[DFT-r2SCAN] copper gold germanide CuAu₈Ge₂ in C2/m: maximum ρλ over the transport axes = 15.6 ×10⁻¹⁶ Ω m²
[DFT-HSE06] zirconium tantalum niobium selenide Zr₂TaNb₅Se₁₂ in P1: calculated smallest valence-to-conduction band gap at the same k-point = 1.123 eV
[DFT-HSE06] Sr2SnO4 in P42/ncm, (001) surface, ending in 2 O over 2 Sr, from the bulk band edges: surface EA = 0.8 eV
[DFT-r2SCAN] Ta-Ru-In compound TaRu₆In₅ in Cmmm: average Bader volume per Ta atom = 13.2 Å³, average Bader volume per Ru atom = 17.9 Å³, average Bader volume per In atom = 14.8 Å³
[a hybrid's calculation of manganese's light (HSE06 ΔSCF on r²SCAN+U's structure, scaled to measurement)] Cd₃Hf₃Mg₅O₁₆Sn in P1: Mn²⁺ emission energy = 2.43 eV
[DFT-r2SCAN] Y-Ag-In compound YAgIn₅ in P4/mmm: bare Drude plasma energy = 5.83 eV, minimum unscreened plasma energy over polarizations = 4.90 eV, first (lowest) plasmon energy = 11.66 eV, localized surface plasmon resonance quality factor −ε1/ε2 at 633 nm = 0.67, absorptance averaged over the solar spectrum in the opaque limit = 28 %, daylight transmittance of a 10 nm film = 19 %
[DFT-r2SCAN] molybdenum nickel phosphide MoNiP₈ in P3̄1c: mean phonon frequency ⟨ω⟩ for Mo atoms = 168 cm^-1, mean phonon frequency ⟨ω⟩ for Ni atoms = 242 cm^-1, mean phonon frequency ⟨ω⟩ for P atoms = 317 cm^-1
[DFT-r2SCAN] AgAlBrCl₃ in P1, with the lattice vectors of AgGaCl₃Br: calculated smallest valence-to-conduction band gap at the same k-point = 4.191 eV
[r²SCAN and HSE06] barium calcium copper oxide BaCaCuO₃ in C2/m: ε(0) = 14
[DFT-PBEsol] Ba2MgB2S6 in C2/m: Debye temperature derived from elastic moduli = 260.3 K
[DFT-HSE06] InSeF in P63mc: calculated E_gap = 1.0 eV
[HSE06 + SOC] tetragonal silver(I,III) oxide, free holes: maximum power factor divided by relaxation time at room temperature = 20 ×10¹⁰ W/(m K² s), maximum power factor divided by relaxation time at 600 K = 51 ×10¹⁰ W/(m K² s), maximum power factor divided by relaxation time at 900 K = 73 ×10¹⁰ W/(m K² s)
[DFT-HSE06] vanadium dioxyfluoride in P1: calculated direct band gap = 3.11 eV, calculated Eg (with SOC) = 3.07 eV
[DFT-r2SCAN] Sr-Pt compound Sr₂Pt₃ in Immm: number of 5d electrons per platinum atom in filled states = 9.3, barycentre of the filled part of the Pt 5d band referenced to the Fermi energy = -3.01 eV
[DFT-r2SCAN] rock-salt ScAs in Fm-3m: C11 = 205 GPa, C12 = 35.7 GPa, C44 = 49.3 GPa
[DFT (LDA)] magnesium bismuth oxide MgBi₂O₄ in C2/m, with the lattice vectors of CdBi₂O₄: calculated E_gap = 1.5 eV